Calculated properties

With r2SCAN, we obtain for Tl3Ni2Lu12 (space group I4/mmm) a volume of 25.4 Å³/atom.
Calculations on Rb3SbTe4 (space group I-43m) with r2SCAN+rVV10 yield a volume of 41.2 Å³/atom.
Calculations on MoW2 (space group Immm) with PBEsol yield a volume of 15.9 Å³/atom.
With r2SCAN+rVV10, we obtain for MoCsI4 (space group C2/m) a volume of 42.5 Å³/atom.
With rigid-ion Morse (force field), we obtain for Zn2MgO3 (space group I-4m2) (+1.5% axial strain in the [001] direction) a volume of 11.8 Å³/atom.
Calculations on LiBSiO4 (space group I-4) (at 5 GPa) with PBEsol yield a volume of 9.1 Å³/atom. Experimentally, LiBSiO4 (I-4) at ambient pressure has a volume of 9.29 Å³/atom (diffraction).
Calculations on Sn2ZnMgO6 (space group R3) with HSE06 yield a volume of 11.2 Å³/atom.
With PBEsol, we obtain for InScN2 (space group P3m1) (-1% biaxial strain parallel to (0001)) a volume of 14.6 Å³/atom.
With r2SCANh, we obtain for BiAcO2Se (space group Cm) a volume of 21.4 Å³/atom.
With GFN1-xTB (tight binding), we obtain for AlInP2 (space group P-4m2) (-2.4% axial strain in the [100] direction) a volume of 23.5 Å³/atom.
With r2SCAN+rVV10, we obtain for Nb4HTe2 (space group P-4m2) a volume of 18.9 Å³/atom.
With PBEsol, we obtain for GaInP2 (space group P3m1) (+2.4% axial strain in the [0001] direction) a volume of 23.0 Å³/atom.
With PBE, we obtain for TaScO4 (space group I4_1/a) a volume of 11.2 Å³/atom.
Calculations on Co7Hf2 (space group Fmmm) with r2SCAN yield a volume of 12.8 Å³/atom.
Calculations on fluorite-type PtGa2 (space group Fm-3m) (-1% biaxial strain in the (110) plane) with PBE yield a volume of 18.0 Å³/atom. In experiments on unstrained PtGa2 (Fm-3m), the volume is 17.21 Å³/atom (diffraction).
Calculations on rhombohedral In2ZnS4 (space group R3m) with PBE yield a volume of 24.1 Å³/atom. When it is measured, the volume is 22.65 Å³/atom (diffraction).
Calculations on Ni3Sr2Te2O12 (space group C2) with r2SCAN yield a volume of 13.4 Å³/atom.
With MACE-MPA-0 (machine-learned potential), we obtain for Li3Sb (space group Fm-3m) (+1.6% uniaxial strain along [110]) a volume of 17.8 Å³/atom. Experimentally, unstrained Li3Sb (Fm-3m) has a volume of 17.64 Å³/atom (diffraction).
With PBEsol, we obtain for Mg3PbSe4 (space group Pm-3m) a volume of 22.9 Å³/atom.
Calculations on W4Sr7O19 (space group C2/m) with r2SCAN yield a volume of 13.2 Å³/atom.
Calculations on thortveitite-type Mg2As2O7 with HSE06 yield a volume of 11.8 Å³/atom. In the lab, Mg2As2O7 (C2/m) shows a volume of 11.77 Å³/atom (diffraction).
Calculations on GaNiTi (space group P6_3/mmc) with PBE yield a volume of 13.9 Å³/atom. As measured, GaNiTi (P-62m) has a volume of 14.08 Å³/atom (diffraction).
With r2SCAN+rVV10, we obtain for CsPbCl3 (space group Cmcm) a volume of 32.8 Å³/atom. In the lab, CsPbCl3 (Pm-3m) shows a volume of 35.22 Å³/atom (diffraction).
With RPBE, we obtain for B2AsSb (space group R3m) (+0.75% uniaxial strain along [0001]) a volume of 16.6 Å³/atom.